Calculated properties

palladium ditelluride [P-3m1, no. 164], +2.4% isotropic strain within the (0001) plane by PBEsol => lowest optical phonon at the zone centre (negative if imaginary) 71.37 cm⁻¹, resistivity from phonons at 300 K (in the basal plane) 18.65 μΩ cm, resistivity from phonons at 300 K (along c) 23.43 μΩ cm, electron-phonon coupling constant λ 0.521, electrons' mean free path at 300 K 7.354 nm; vs lab value: unstrained PdTe2 (CdI2-type, P-3m1): resistivity = 70 μΩ cm (single crystal, in the basal plane, 300 K, electrical transport); unstrained PdTe2 (P-3m1): resistivity = 23 μΩ cm (single crystal, 295 K, electrical transport), electron–phonon coupling constant = 0.59 (polycrystal, by McMillan's formula, McMillan formula with mu* = 0.13)
NbSbO5 [Cc, no. 9] by TPSS (remark: doubtful: it includes the strain energy of another functional's geometry) => formation energy -1.92 eV per atom
Ac2MgTl [Fm-3m] by PBE => density 8.06 g/cm³, energy above competing phases 27 meV/atom, cohesive energy 2.94 eV/atom, states at Fermi level 1.10 per eV per atom
A15 V3Au [Pm-3n] by LDA => formation energy -0.10 eV per atom
Na3Ba3Bi2P [P-6, no. 174] by PBEsol => bulk modulus 29 GPa
AlTiC2 [R-3m, no. 166] by r2SCAN => phonon-limited resistivity at 300 K 14.4 μΩ cm
Hf3Co2Si3 [Cmcm, no. 63] by r2SCAN => volume 15.0 Å³ per atom
rhombohedral bismuth [R-3m, no. 166] by PBEsol => elastic constant C44 10.80 GPa, Poisson's ratio (Hill average) 0.334, longitudinal speed of sound in a polycrystal 2.409 km/s, transverse speed of sound in a polycrystal 1.203 km/s, elastic Debye temperature 123.5 K; vs lab value: C44 = 10.8 GPa (single crystal), Poisson's ratio = 0.33 (isotropic), longitudinal speed of sound = 2200 m/s (polycrystal), transverse speed of sound = 1.1 km/s (293 K, isotropic solid), Debye temperature = 119 K (low-temperature value)
IrCu [P4/mmm, no. 123] by LDA => lowest optical phonon at the zone centre (negative if imaginary) 180.2 cm⁻¹
SnGeF4 [P21] by r2SCAN+rVV10 => change of the mean refractive index with pressure 36.73 10⁻³ per GPa, largest stress-optic coefficient 18.1 per TPa, largest acousto-optic figure of merit for longitudinal sound 48.48 10⁻¹⁵ s³/kg, largest Brillouin figure n⁷p²/ρv 537.3 10⁻⁹ m² s/kg
NaMn2SbO6 [C2/m, no. 12] by r2SCAN => largest atomic moment 3.26 μB, magnetisation 0.00 T, lead of parallel spins over the best other order -37 meV per magnetic atom
ScAl2N3 [Cmc21] by r2SCAN => calculated least direct gap 3.34 eV
YNiH3 [Pm-3m] by r2SCAN => phonon-limited resistivity at 300 K along the best direction in r2SCAN 61.21 μΩ cm, ratio of the highest to the lowest resistivity by direction in r2SCAN 1, phonon-limited resistivity at 77 K by Ziman's formula in r2SCAN 10.56 μΩ cm, rise of the phonon-limited resistivity with temperature at 300 K in r2SCAN 0.41 % per K, Drude lifetime of the electrons at 300 K in r2SCAN 19.9 fs, plasma energy in r2SCAN 2.00 eV
MgGeN2 [R-3m] by PBE => lowest optical phonon at the zone centre (negative if imaginary) 207.8 cm⁻¹
SrGaSiH [P3m1, no. 156], +3.6% isotropic strain within the (0001) plane by PET-OMat-S (machine-learned potential) => volume 19.9 Å³ per atom; vs lab value: unstrained SrGaSiH (P3m1): volume = 19.00 Å³/atom (diffraction)
cubic aluminum phosphide, -1.6% isotropic strain within the (110) plane by GW (G0W0@LDA) => calculated smallest direct gap 4.019 eV; vs lab value: unstrained AlP (cubic, F-43m): smallest direct gap = 3.6 eV (4.2 K, at Γ point)